Calculated properties

Formula  Symmetry  System  Theory  Remark  Highest phonon wavenumber at q = 0 (without LO–TO splitting) [cm^-1]  experimental value
Cu2InFeSe4  I-42m  -  PET-OMat-S (machine-learned potential)  without LO-TO splitting  250  -
RhCo2Ru2Al5  P4/mmm  -  DFT-HSE06  without LO-TO splitting  427  -
CaRhAs  P-6m2  -  DFT-PBEsol  without LO-TO splitting  265  -
MgMnInO4  P4122  -  r²SCAN+U  without LO-TO splitting  694  -
Ce2RhCuGe4  Amm2  -  SevenNet-0 (machine-learned potential)  without LO-TO splitting  246  -
Mo2Ag2Cu  I4mm  +1.6% uniaxial strain along [001]  MACE-MPA-0 (machine-learned potential)  without LO-TO splitting  188  -
Ta2Nb2CN3  Pmm2  -  DFT-PBEsol  without LO-TO splitting  645  -
InTaO4  F-43m  -  DFT-PBEsol  without LO-TO splitting  999  InTaO4 (P2/c): highest zone-centre phonon 829 cm⁻¹ (powder, Raman scattering)
Ti2TaW3  Cmmm  -  PET-OMAD-S (machine-learned potential)  without LO-TO splitting  265  -
HgMg2SSe2  P3m1  -  DFT-PBEsol  without LO-TO splitting  335  -
MgLa2Y  P4mm  +1.6% biaxial strain in the (001) plane  DFT-r2SCAN  without LO-TO splitting  209  -
B19 VPt  Pmma  uniaxial strain ε = -1.6% along [010]  DFT-r2SCAN  without LO-TO splitting  258  -
α-TiNBr  -  -  r²SCAN+rVV10  without LO-TO splitting  660  -
Sr3DyRhO6  R-3c  -  DFT-r2SCAN  without LO-TO splitting  581  -
BiFe(BO3)2  R-3  -  r²SCAN+U  without LO-TO splitting  1236  -
ScMoN3  Ama2  +4.5% equibiaxial strain in (100)  MACE-MPA-0 (machine-learned potential)  without LO-TO splitting  773  -